Simulation summary

1. LaCuIn (space group P-62m): PBEsol formation energy per atom -0.40 eV atom⁻¹
2. β-cristobalite SiO2 (space group #122), under uniaxial strain of +2% in the [001] direction: PBEsol cell volume per atom 15.4 Å³ per atom; vs experimental value: unstrained SiO2 (P3221): volume = 13.03 Å³/atom (diffraction)
3. SrZn2Sb2 (space group P-3m1), +4.5% biaxial strain in the (0001) plane, other dimensions held: PET-OMAD-S (machine-learned potential) E_strained − E_unstrained 33.70 meV/atom, average in-plane normal stress (+ tensile, − compressive) 4.052 GPa
4. InBP2 (space group R3m): PET-OMAD-S (machine-learned potential) bulk modulus 88 GPa